Calculated properties

At the r²SCAN level, Zr3Ir2CuZnGa2 in Amm2 shows an energy above the hull (EAH) of 5 meV per atom, an E_coh of 5.45 eV atom⁻¹, a DOS at the Fermi level of 0.48 per eV per atom, a bare Sommerfeld coefficient of 10.26 mJ/(mol K²), a volumetric mass density of 10.18 g cm⁻³ and a formation energy E_f calculated with spin–orbit coupling (SOC) of -0.745 eV atom⁻¹.

Experiment gives CoAs (Pnma) a Sommerfeld coefficient of 6.84 mJ/(mol K²) (from 4.5 to 7 K, from the heat capacity, on a single crystal) and a density of 8.22 g/cm³ (300 K). At the r²SCAN level, CoAs in P63/mmc shows an energy above the hull (EAH) of 43 meV per atom, an E_coh of 3.96 eV atom⁻¹, a DOS at the Fermi level of 0.49 per eV per atom, a bare Sommerfeld coefficient of 2.32 mJ/(mol K²) and a volumetric mass density of 8.21 g cm⁻³.

At the r2SCAN+rVV10 level, Na2AgPdBr6 in P1 shows an energy above the hull (EAH) of 35 meV per atom, an E_coh of 2.79 eV atom⁻¹, a DOS at the Fermi level of 0.16 per eV per atom, a bare Sommerfeld coefficient of 3.8 mJ/(mol K²) and a volumetric mass density of 4.65 g cm⁻³.

At the r²SCAN level, LaPdZn4 in Pmma shows an energy above the hull (EAH) of 84 meV per atom, an E_coh of 2.73 eV atom⁻¹, a DOS at the Fermi level of 0.53 per eV per atom, a bare Sommerfeld coefficient of 7.50 mJ/(mol K²) and a volumetric mass density of 7.48 g cm⁻³.